First-principles data

TlIrF6 (R-3, rhombohedral)
functional: DFT-r2SCAN
electron mass (in the ab plane): 8.1 m_e
electron mass (along c): 1.8 m_e

Sr2NbO3N (Cmcm, orthorhombic)
functional: HSE06 + SOC
undoped Seebeck coefficient (900 K): -246 μV/K

Nb5Ga4 (P63/mcm, hexagonal)
functional: DFT-r2SCAN
width of hyperbolic range: 0.00 eV
mean interband ε2 from 800 to 2500 nm: 42

Tl2HgTcCl8 (P-1, triclinic)
functional: r²SCAN+rVV10
mean Bader basin volume (Tl): 29.4 Å³
mean Bader basin volume (Hg): 25.8 Å³
mean Bader basin volume (Tc): 12.3 Å³
mean Bader basin volume (Cl): 28.9 Å³

KCaCu2Cl6 (P-1, triclinic)
functional: r²SCAN+U+rVV10
electrons per atom (filled shells, K 3p): 6.0
band centre from the Fermi level (filled shells, K 3p): -12.37 eV
electrons per atom (filled shells, Cu 3d): 9.6
band centre from the Fermi level (filled shells, Cu 3d): -2.79 eV
electrons per atom (filled shells, Cl 3p): 5.7
band centre from the Fermi level (filled shells, Cl 3p): -2.77 eV

BaMgTe2 (Pnma)
functional: HSE06 with spin-orbit coupling
excess of the least direct gap over the band gap by HSE06 with spin-orbit coupling: 0.00 eV
narrowing of HSE06's band gap by spin-orbit coupling: 0.14 eV

CsCuTe2S2 (P212121, orthorhombic)
functional: DFT-HSE06
theoretical band gap: 1.68 eV

ordered In2.5Al0.5Cl4 (F-43m, cubic)
functional: r²SCAN+rVV10
volume: 33.9 Å³/atom

Hf3Al (Pm-3m, cubic)
functional: DFT-r2SCAN
bulk modulus: 113 GPa

BaNiCuZn (R3m, rhombohedral)
functional: DFT-r2SCAN
field gradient Vzz (Ba): -15.1 ×10²¹ V/m²
field gradient's asymmetry (Ba): 0.00
quadrupole coupling size (Ba): 86.2 MHz
highest NQR line (Ba): 43.1 MHz
field gradient Vzz (Ni): 4.12 ×10²¹ V/m²
field gradient's asymmetry (Ni): 0.00

Zr2NbGa (P4/mmm)
functional: DFT-r2SCAN
mean Bader charge (Zr): 0.88 e
mean Bader charge (Nb): -0.44 e
mean Bader charge (Ga): -1.33 e

InNbO4 (C2/m, monoclinic), F-on-O substitution (FO), Wyckoff site 4i, x = 0.13, y = 0, z = 0.99
functional: r²SCAN with HSE06 band edges
remark: further charges may be stable
emission width at 300 K (hole capture at charge 0): 0.57 eV

TaV2N (010) surface (C2/m, monoclinic), slab thickness = 8.7 Å
functional: PBEsol+DMFT
largest lasting moment of a d shell in the paramagnet: 0.271 μB
largest instantaneous moment of a d shell: 1.866 μB
mass enhancement of the quasiparticles: 1.242

Bi2Ge3Te6 (R3m), holes
functional: HSE06 + SOC
Seebeck coefficient at 300 K (doping 1e+18 per cm³): -9 μV/K
Seebeck coefficient at 300 K (doping 1e+20 per cm³): 63 μV/K

Eu2ZnGe2OS6 (P-421m, tetragonal)
functional: PBE0
theoretical band gap: 2.69 eV
experiment: band gap 2.35 eV (powder, diffuse reflectance)

MgInBr3 (Pnma, orthorhombic)
functional: r²SCAN+rVV10
hydrostatic bulk modulus: 20.8 GPa

TaN (Pm-3m, cubic), cell parameters taken from WN
functional: DFT (LDA)
density of states within about 0.2 eV of the Fermi level: 0.684 states/eV per atom

Y4PdPt2 (R-3m, rhombohedral)
functional: DFT-r2SCAN
resistivity times mean free path along worst axis: 15.9 ×10⁻¹⁶ Ω m²

Ca4Fe9O17 (P1, triclinic)
functional: r²SCAN+U
formation energy: -2.13 eV/atom

Mo2N (P63/mmc, hexagonal)
functional: DFT-r2SCAN
remark: In frozen waves, with the same functional and other k-points, the mode nearest to the one at 31i cm⁻¹ lies at 11, so that frequency is doubtful
percent change of axes for 1 percent of volume (a): 0.33
percent change of axes for 1 percent of volume (c): 0.34

CaMg2Cu2Sn2 (R-3m, rhombohedral)
functional: DFT-r2SCAN
mean Bader basin volume (Ca): 15.4 Å³
mean Bader basin volume (Mg): 7.0 Å³
mean Bader basin volume (Cu): 21.8 Å³
mean Bader basin volume (Sn): 38.1 Å³

Ti5GeSb2 (I4/mcm)
functional: DFT-r2SCAN
percent change of axes for 1 percent of volume (a): 0.29
percent change of axes for 1 percent of volume (c): 0.41

Rb2LaGaO4 (I-4, tetragonal)
functional: DFT-r2SCAN
electron density of states mass: 0.48 m_e
effective density of conduction states at 300 K: 8.2e+18 per cm³
distance to the next conduction band: 2.10 eV
hole mass: 6.1 m_e
hole density of states mass: 15 m_e
effective density of valence states at 300 K: 1.4e+21 per cm³

TiCu2Ga (Fm-3m), (110) surface, 4.2 Å film
functional: DFT (LDA)
work function: 4.64 eV